{"compound": "Mg5N2Te2", "space_group": "P4/mmm, tetragonal", "method": "r2SCAN+rVV10", "volume [Å³ per atom]": 17.8}
{"compound": "ScAlO3", "space_group": "R3c, rhombohedral", "method": "SG4", "volume [Å³ per atom]": 9.7, "expt.": "ScAlO3 (Pnma): volume = 9.30 Å³/atom (283 K, diffraction)"}
{"compound": "Cs2K2AgAuSb2", "space_group": "P-1, triclinic", "method": "GGA-PBEsol", "volume [Å³ per atom]": 36.2}
{"compound": "NbWB2", "space_group": "Amm2, orthorhombic", "method": "r2SCAN+rVV10", "volume [Å³ per atom]": 10.8}
{"compound": "Na2Ni(CN)4·3H2O", "space_group": "P-1", "method": "r2SCAN meta-GGA", "volume [Å³ per atom]": 11.9, "expt.": "volume = 12.35 Å³/atom (295 K, diffraction)"}
{"compound": "Mg2CrSO8", "space_group": "Amm2", "method": "AM05", "volume [Å³ per atom]": 11.9}
{"compound": "CuNiZn2", "space_group": "P4/mmm, tetragonal", "method": "HSE06 hybrid DFT", "volume [Å³ per atom]": 12.4}
{"compound": "alpha-NaFeO2-type SrHfN2", "method": "r2SCAN meta-GGA", "volume [Å³ per atom]": 14.3}